Calculated properties

| Crystal | Space group | Case | lab value | Theory | Calculated energy gap [eV] |
|---|---|---|---|---|---|
| marcasite-type osmium diphosphide | Pnnm, no. 58 | at the r²SCAN equilibrium geometry | band gap 1.13 eV (powder, 298 K, diffuse reflectance) | G0W0@PBE | 1.12 |
| Al2GaPtBa | I4mm, no. 107 | - | - | r2SCAN meta-GGA | 0.00 |